Calculated properties

SrTiO3 [R-3] / rigid-ion Morse (force field) / volume: 14 Å³/atom; vs observed: SrTiO3 (Pm-3m): volume 11.91 Å³/atom (diffraction)